Computed values

compound & space group & system & functional & remark & average volume per atom [Å^3/atom] & experiment \\
\hline
TaW3S8 (tantalum tungsten sulfide) & Imm2, No. 44 & under 3 GPa & r²SCAN+D3(BJ) & - & 17.3 & - \\
CuNb2O6 (copper niobium oxide) & P-1, No. 2 & - & DFT-r2SCAN & not the ground state & 12.4 & CuNb2O6 (Pbcn): volume = 11.26 Å³/atom (diffraction) \\
Rb2AuCuSe2 (rubidium gold copper selenide) & C2/m, No. 12 & -2% strain applied along the [001] axis & DFT-r2SCAN & - & 34.0 & - \\
LiSiB & P6_3mc, No. 186 & - & DFT-r2SCAN & - & 10.3 & - \\
SrNiReO6 & C2 & - & r²SCAN+U & - & 13.3 & - \\
FrCrBr3 & C2/m & - & r²SCAN+U+rVV10 & - & 32.3 & - \\
C14H28MnN2O12S2 & P-1, No. 2 & - & r²SCAN+rVV10 & - & 9.2 & - \\
Zn4Se5O3 & P-43m, No. 215 & - & DFT (LDA) & - & 16.4 & - \\
Ca2HgSb (calcium mercury antimonide) & Amm2, No. 38 & - & r²SCAN+rVV10 & - & 28.8 & - \\
Cs2HgSe2 (cesium mercury selenide) & Pbam, No. 55 & - & MS2 & - & 41.7 & volume = 39.83 Å³/atom (100 K, diffraction) \\
Cs2CoFeSe4 (cesium cobalt iron selenide) & Fddd, No. 70 & - & r²SCAN+rVV10 & - & 31.4 & - \\
AgCrSnCl6 (silver chromium tin chloride) & P312, No. 149 & - & r²SCAN+U+rVV10 & - & 24.6 & - \\
MgPb2SnS4 (magnesium lead tin sulfide) & P2/m, No. 10 & - & vdW-DF3-opt1 & - & 23.4 & - \\
Mg2ZnN2 & C2/m & - & DFT-PBEsol & - & 13.2 & - \\
CaRu2O5 & P21/c & - & DFT-r2SCAN & - & 10.8 & - \\
Ir-Pt-Cu-Al compound Ir2PtCuAl4 & C222, No. 21 & - & DFT-r2SCAN & - & 13.7 & - \\
Co4Mn2GaSi (cobalt manganese gallium silicide) & P4/nmm, No. 129 & 2/2 superlattice & PET-OMat-S (machine-learned potential) & - & 11.4 & - \\
NbMoSeTe3 & P3m1 & +1.5% biaxial strain in the (0001) plane & r²SCAN+rVV10 & - & 25.9 & - \\
AuScS2 (gold scandium sulfide) & R3m, No. 160 & - & DFT-r2SCAN & - & 20.6 & - \\
Ta2Re2S5Te3 & P3m1, No. 156 & - & rev-vdW-DF2 & - & 20.5 & - \\
Gd2MgTiO6 (gadolinium magnesium titanium oxide) & P2_1/c, No. 14 & - & DFT-r2SCAN & - & 11.5 & - \\
Sr-Zn-Ga compound Sr2Zn3Ga2 & C2/m, No. 12 & - & DFT-r2SCAN & - & 24.1 & - \\
PdCu2Ag & P4/mmm & - & DFT-r2SCAN & - & 13.8 & - \\
CsRbCaI4 (cesium rubidium calcium iodide) & I4mm, No. 107 & - & DFT-PBEsol & - & 48.2 & - \\